Calculations on Zr2RuZn (P4/mmm) with DFT-PBEsol yield an electrical resistivity at 300 K of 29.8 μΩ cm.
With DFT (r2SCAN), we obtain for Cu7Ag (Fm-3m) an electrical resistivity at 300 K of 2.2 μΩ cm.
When MoNi4 (I4/m) is measured, the resistivity is 48 μΩ cm (298 K). Calculations on MoNi4 (I4/m) with DFT (r2SCAN) yield an electrical resistivity at 300 K of 33.0 μΩ cm.